At the PBEsol level, magnesite (MgCO3) in R-3c (-0.75% biaxial strain in the (0001) plane) shows an atomic volume of 9.2 A^3/atom. Measurements on unstrained MgCO3 (R-3c) find a volume of 9.30 Å³/atom (diffraction).

According to PBEsol, SrMgSSe in R3m, No. 160 has an atomic volume of 23.2 A^3/atom.

At the HSE06 level, cubic rubidium tetrahydroborate in F4̄3m, No. 216 shows an atomic volume of 14.1 A^3/atom.

According to r2SCAN+U+rVV10, Pb5Cu2(CO3)(SO4)3(OH)6 in Pmn21 has an atomic volume of 12.1 A^3/atom. Experimentally, it has a volume of 12.39 Å³/atom (diffraction).

According to LDA, In2SbAs in P-4m2 (+1% uniaxial strain along [110]) has an atomic volume of 30.7 A^3/atom.

According to PBEsol, MgSnO₃ (magnesium metastannate) in Cmcm, No. 63 has an atomic volume of 10.9 A^3/atom.

At the r²SCAN level, Ti₄ZrMo₃C₄ in R3m, No. 160 shows an atomic volume of 13.3 A^3/atom.

At the r²SCAN level, ordered Ge₀.₃₁₂₅Si₀.₆₈₇₅ in P1, No. 1 shows an atomic volume of 20.9 A^3/atom.